First-principles data

Crystal, Space group, Case, Theory, Result, observed
CaSi2B2O8, Pnma, "neutral Ca vacancy, Ca-rich", r2SCAN, ΔEf without atomic relaxation 12.42 eV; change in total magnetic moment 2 μB, -
rutile-type calcium dichloride, -, -, the RPA on formation and cohesion (on r2SCAN's orbitals), formation energy in the random phase approximation -2.72 eV/atom; cohesive energy in the random-phase approximation 4.02 eV/atom, "CaCl2 (Pnnm): formation enthalpy -795.4 kJ/mol, or -2.748 eV/atom (quoted from a thermochemical compilation), cohesive energy 296 kcal/mol"
monoclinic zinc nickel oxide (Zn2Ni3O8), "C2/m, monoclinic", -, r2SCAN+U shifted to the HSE06 gap, "computed absorption onset relative to the band gap 0.31 eV; direct absorption onset at α = 10 μm⁻¹ 2.76 eV; linear absorption coefficient (direct transitions, 589 nm) 0.00 per μm; ideal solar cell efficiency η (thickness L = 0.5 μm, direct absorption) 11.2 %", -
tetragonal nickel rhodium phosphide (NiRhP), "P4/nmm, tetragonal", -, r2SCAN, λep 0.16; Σλ_ν/λ for the three lowest phonon branches (ν = 1–3) 47 %; critical temperature for superconductivity 0.00 K; superconducting critical temperature Tc (anisotropic calculation) 0.00 K; phonon-enhanced Sommerfeld coefficient 0.96 mJ/(K² mol of formula units); Fermi-level density of states g(EF) summed over spin 0.12 per eV per atom, -
AlSb(110) [F-43m]/InAs(110) [F-43m] heterointerface, -, -, r2SCAN+rVV10 with dielectric-dependent hybrid r2SCAN band edges, valence-band offset (AlSb minus InAs) 0.17 eV, the interface of AlSb with InAs: valence band offset 0.13 eV (in size)
hexagonal La-Pd-Bi compound LaPdBi, "P63/mmc, hexagonal", -, r2SCAN+rVV10, density of states at the Fermi level with spin-orbit coupling 0.15 per eV per atom, -
rhombohedral Ba-Ni compound BaNi, "R-3m, rhombohedral", -, r2SCAN+rVV10, number of electrons per f.u. not assigned to any atom 0.02, -
hexagonal potassium neodymium telluride (KNd3Te4), "P63/mmc, hexagonal", -, "r2SCAN+rVV10, with independent particles", imaginary refractive index k of the film at 365 nm 0.97; index of refraction of the film at 365 nm 2.68, -